Computed values

## Ba8Sr7Ca8EuMo8O48 in P1
r2SCAN results
formation energy: -2.9 eV/atom

## L12 SnNi$_3$ in Pm$\bar{3}$m
AM05 results
volume: 12 Å³/atom
lab value: volume 13.03 Å³/atom (diffraction)